First-principles data

optB88-vdW predicts that rhombohedral Ca2PtRh3 (R-3m) (external pressure of 5 GPa) has a volume per atom of 17.5 Å3/atom.
r²SCAN+rVV10 predicts that monoclinic STeW (Cm) has a volume per atom of 22.3 Å3/atom.
WC gives Sn3SeTe2 (I4/mmm) (+0.5% uniaxial strain along [001]) a volume per atom of 30.2 Å3/atom.
SevenNet-l3i5 (machine-learned potential) predicts that orthorhombic B2FeRe (Amm2) has a volume per atom of 9.2 Å3/atom.
SevenNet-0 (machine-learned potential) gives ScFeNiGe2 (I-4m2) a volume per atom of 15.1 Å3/atom.
r²SCAN+D3(BJ) gives orthorhombic CdO2Pb (Pmm2) (external pressure of 8 GPa) a volume per atom of 14.4 Å3/atom.
r²SCAN+rVV10 gives monoclinic GaNbO5Sb (P21/c) a volume per atom of 12.9 Å3/atom.
DFT (r2SCAN) predicts that hexagonal Ag3Ni2O4 (P63/mmc) has a volume per atom of 11.6 Å3/atom. In experiments on it, the volume is 11.72 Å³/atom (diffraction).
PET-OMat-S (machine-learned potential) gives monoclinic Fe4Ni3Pt (C2) (ε_[100] = +3%, uniaxial) a volume per atom of 12.1 Å3/atom.
r²SCAN+rVV10 predicts that SbAsSe4 (C2/m) has a volume per atom of 28.1 Å3/atom.
SevenNet-l3i5 (machine-learned potential) gives rock-salt NbC (Fm-3m) a volume per atom of 11.4 Å3/atom. Experiment gives it a volume of 11.16 Å³/atom (diffraction).
r²SCAN+D3 predicts that cubic CsSnCl3 (Pm-3m) has a volume per atom of 33.9 Å3/atom. Measurements on it find a volume of 33.35 Å³/atom (diffraction).
hybrid DFT (HSE06) gives trigonal Mg2N2Zr (P-3m1) a volume per atom of 13.6 Å3/atom.
r²SCAN+rVV10 predicts that monoclinic As2InSe3Y6 (C2/m) has a volume per atom of 25.0 Å3/atom.
hybrid DFT (HSE06) gives orthorhombic Al2Co4GeIn (Pmmm) (remark: doubtful) a volume per atom of 12.6 Å3/atom.
GFN1-xTB (tight binding) predicts that rhombohedral Ga2O3 (R-3) has a volume per atom of 10.8 Å3/atom. Experimentally, Ga2O3 (C2/m) has a volume of 10.44 Å³/atom (273 K, diffraction).
DFT (r2SCAN) gives rhombohedral BaCdGaPd (R3m) (ε_[0001] = -2%, uniaxial) a volume per atom of 26.3 Å3/atom.
r²SCAN+rVV10 predicts that orthorhombic LiSbYb (Pnma) has a volume per atom of 23.2 Å3/atom.
SevenNet-0 (machine-learned potential) gives tetragonal Ni2Si2Ti (I4/mmm) (external pressure of 10 GPa) a volume per atom of 12.4 Å3/atom.
LC-ωPBE predicts that tetragonal BaCu2Se2 (I41/amd) has a volume per atom of 27.9 Å3/atom. As measured, BaCu2Se2 (Pnma) has a volume of 21.78 Å³/atom (diffraction).
r²SCAN+rVV10 gives monoclinic Ag2Bi3LiSe6 (C2/m) a volume per atom of 24.2 Å3/atom.
rVV10 gives rhombohedral Br6Ga2Pb (R3) ((0001) plane strained biaxially by -1.5%) a volume per atom of 32.5 Å3/atom.
DFT (r2SCAN) gives the random-alloy phase of YBiIr2O7 (Fd-3m) a volume per atom of 12.2 Å3/atom.
SevenNet-0 (machine-learned potential) predicts that trigonal C4HfSiTi2 (P3m1) (remark: doubtful: it relaxed to a cell whose proportions differ from the given one's by over 8%) has a volume per atom of 12.8 Å3/atom.